r²SCAN run on ScCo4Ga3 in P4/mmm finished: modulus of rigidity = 90.6 GPa, Young's modulus = 226 GPa, Poisson's ratio = 0.25, ρ = 8.15 g/cm3, incompressibility K = 148 GPa, universal anisotropy = 0.30
r²SCAN run on La2Ag3ZnGa4 in P-4m2 finished: modulus of rigidity = 33.7 GPa, Young's modulus = 88.8 GPa, Poisson's ratio = 0.32, ρ = 7.54 g/cm3, incompressibility K = 81.9 GPa, universal anisotropy = 0.61
r²SCAN run on calcium zirconium phosphide (CaZrP₂) in I4₁/amd, no. 141 finished: modulus of rigidity = 60 GPa, Young's modulus = 147 GPa
r2SCAN+rVV10 run on beta-RbNdMo₂O₈ finished: modulus of rigidity = 16 GPa, Young's modulus = 43 GPa
r²SCAN run on Nb2O5 in P42/m finished: modulus of rigidity = 34 GPa, Young's modulus = 82 GPa [experiment: Nb2O5 (P2/m): shear modulus 58.5 GPa (polycrystal, 295 K, sonic resonance); Nb2O5 (phase not stated): Young's modulus 150 GPa (ceramic, 293 K, hot pressed, approximate value)]
r²SCAN run on SrScSi₄N₇ in P6₃mc, no. 186 finished: modulus of rigidity = 132 GPa, Young's modulus = 324 GPa, Poisson's ratio = 0.23, ρ = 3.94 g/cm3, incompressibility K = 197 GPa, universal anisotropy = 0.04
r²SCAN run on La₂AgAu₄Al₃ intermetallic in P4̄m2, no. 115 finished: modulus of rigidity = 20.3 GPa, Young's modulus = 56.9 GPa, Poisson's ratio = 0.40, ρ = 9.77 g/cm3, incompressibility K = 97.5 GPa, universal anisotropy = 0.40
r2SCAN+rVV10 run on C20H26N4 in P-1 finished: modulus of rigidity = 5.3 GPa, Young's modulus = 14.0 GPa, Poisson's ratio = 0.32, ρ = 1.28 g/cm3, incompressibility K = 12.3 GPa, universal anisotropy = 4.0
r2SCAN+U+rVV10 run on Fe₂(C₂O₄)(HPO₄)₂·4H₂O in P2₁/c, no. 14 finished: modulus of rigidity = 21.9 GPa, Young's modulus = 55.7 GPa, Poisson's ratio = 0.27, ρ = 2.57 g/cm3, incompressibility K = 39.6 GPa, universal anisotropy = 1.1
r²SCAN run on LaIrAl₆ intermetallic in P4/mmm, no. 123 finished: modulus of rigidity = 56.7 GPa, Young's modulus = 142 GPa, Poisson's ratio = 0.26, ρ = 5.28 g/cm3, incompressibility K = 96.8 GPa, universal anisotropy = 0.03
r2SCAN+rVV10 run on UO3 in P-3m1 finished: modulus of rigidity = 33.6 GPa, Young's modulus = 83.9 GPa
r²SCAN run on La2SnTe in R-3m finished: modulus of rigidity = 27 GPa, Young's modulus = 69 GPa